| formula | symmetry | method | bulk modulus [GPa] | measured |
|---|---|---|---|---|
| Zr4GeTe4 | C2/m | r²SCAN+rVV10 | 57 | - |
| W4NiSi8P16 | R3m | r²SCAN+rVV10 | 83 | - |
| La2P3N7 | C2/c | r2SCAN | 168 | - |
| Ca2(SO4)(OH)2 | C2/c, monoclinic | r2SCAN | 60 | - |
| alpha-AlO(OH) | - | HSEsol | 169 | bulk modulus 145.3 GPa (ultrasonics by Haussühl) |
| Cs2PdH6 | Fm-3m | r2SCAN | 13 | - |
| V2RuB2 | Cmmm, orthorhombic | r2SCAN | 293 | - |
| Ca3SnN | Pm-3m, cubic | r2SCAN | 58 | - |
| RuNi5Cu4 | P4/mmm, tetragonal | PET-OMat-S (machine-learned potential) | 187 | - |
| ZrCr2 | Cmcm | r2SCAN | 85 | ZrCr2 (C15, Fd-3m): bulk modulus 162 GPa |
| Li3MgScZrN4 | Cm, monoclinic | r2SCAN | 139 | - |
| B1 PbS | - | AFQMC | 62 | bulk modulus 62 GPa (298 K, adiabatic) |